Computed values

According to r²SCAN, Gd₂AuGe in Amm2, no. 38 has a μ_0M_s of 1.76 T and a spin polarization of the density of states at the Fermi level of 59 %. According to r²SCAN, Ca4PdSn in C2/c has a μ_0M_s of 0.017 T and a spin polarization of the density of states at the Fermi level of 15 %. According to r2SCAN+U, Cr₂SiO₆ in Pnnm, no. 58 has a μ_0M_s of 0.55 T and a spin polarization of the density of states at the Fermi level of 100 %. At the r²SCAN level, Sc₂FeAu in P4/mmm, no. 123 shows a μ_0M_s of 0.17 T and a spin polarization of the density of states at the Fermi level of -33 %. At the r²SCAN level, ScFe₂Al₄ in I4/mmm, no. 139 shows a μ_0M_s of 0.094 T and a spin polarization of the density of states at the Fermi level of 36 %. At the r2SCAN+U level, 3R-CuFeO₂ shows a μ_0M_s of 0.00 T and a min(E_non-FM) − E_FM of -10 meV per magnetic atom. Measurements on it find a saturation moment per atom of 1.25 μB (delafossite, rhombohedral, powder, in a saturating field, 8 K, pulsed-field magnetization). According to r2SCAN+U+rVV10, KMnTiCl₆ in C2/c, no. 15 has a μ_0M_s of 0.29 T. According to r2SCAN+rVV10, Tl₃PuCl₆ in P2₁/c, no. 14 has a μ_0M_s of 0.19 T. According to r²SCAN, Nb₆VSn in Pm3̄, no. 200 has a μ_0M_s of 0.057 T and a spin polarization of the density of states at the Fermi level of -27 %. At the r2SCAN+rVV10 level, Eu₅Bi₃ in P6₃/mcm, no. 193 shows a μ_0M_s of 1.52 T and a spin polarization of the density of states at the Fermi level of 99 %. At the r2SCAN+U level, Mg₃MnO₂(BO₃)₂ in C2/m, no. 12 shows a μ_0M_s of 0.27 T. According to r²SCAN, Hg2IrF8 in C2/m has a μ_0M_s of 0.075 T. According to r²SCAN, Ni3Pt2 in Pm has a μ_0M_s of 0.59 T and a spin polarization of the density of states at the Fermi level of -55 %. According to r²SCAN, Sc₂Mn₅AlB₂ in P4/mbm, no. 127 has a μ_0M_s of 1.10 T and a spin polarization of the density of states at the Fermi level of -40 %. According to r²SCAN, YTaFe₄ in F4̄3m, no. 216 has a μ_0M_s of 0.96 T and a spin polarization of the density of states at the Fermi level of 6 %. At the r²SCAN level, Ra₃Am₂MoO₉ in P3̄m1, no. 164 shows a μ_0M_s of 0.56 T and a spin polarization of the density of states at the Fermi level of 100 %. According to r²SCAN, Sc₆IrTe₂ in P6̄2m, no. 189 has a μ_0M_s of 0.048 T and a spin polarization of the density of states at the Fermi level of 6 %. According to r2SCAN+rVV10, PtS₂O₆F₂ in P3̄, no. 147 has a μ_0M_s of 0.15 T. At the r²SCAN level, NaMg(CO3)2 in R-3 shows a μ_0M_s of 0.11 T and a spin polarization of the density of states at the Fermi level of -100 %. According to r²SCAN, Mn₃CoB₄ in Pm, no. 6 has a μ_0M_s of 1.20 T and a spin polarization of the density of states at the Fermi level of -31 %. At the r²SCAN level, Mn6Zn2CN in P4/mmm shows a μ_0M_s of 0.54 T and a spin polarization of the density of states at the Fermi level of 15 %. According to r2SCAN+U+rVV10, C₂H₁₄F₄N₂O₂V in P1̄, no. 2 has a μ_0M_s of 0.060 T. According to r²SCAN, La4Ag3Sn in I4/mmm has a μ_0M_s of 0.043 T and a spin polarization of the density of states at the Fermi level of 39 %. According to r2SCAN+U+rVV10, KAg₂MnCl₆ in P1, no. 1 has a μ_0M_s of 0.19 T and a spin polarization of the density of states at the Fermi level of 65 %. According to r²SCAN, VWCr₁₄ in Cmmm, no. 65 has a μ_0M_s of 0.011 T and a spin polarization of the density of states at the Fermi level of -32 %. At the r²SCAN level, CaLaY14 in Amm2 shows a μ_0M_s of 0.024 T. At the r²SCAN level, RhPt4 in I4/m shows a μ_0M_s of 0.37 T and a spin polarization of the density of states at the Fermi level of 6 %. According to r²SCAN, KNa₂ZnF₆ in P2₁/c, no. 14 has a μ_0M_s of 0.084 T and a spin polarization of the density of states at the Fermi level of -100 %. According to r2SCAN+U, Cs₂NaNiF₆ in C2/m, no. 12 has a μ_0M_s of 0.070 T. According to r2SCAN+U, Rb₂NaPuBr₆ in P2₁/c, no. 14 has a μ_0M_s of 0.16 T. According to r2SCAN+U+rVV10, Cs2LiNiCl6 in P-3m1 has a μ_0M_s of 0.046 T and a spin polarization of the density of states at the Fermi level of 100 %. According to r2SCAN+rVV10, Cu₃ReCl₂F₆ in C2/m, no. 12 has a μ_0M_s of 0.13 T and a spin polarization of the density of states at the Fermi level of 100 %.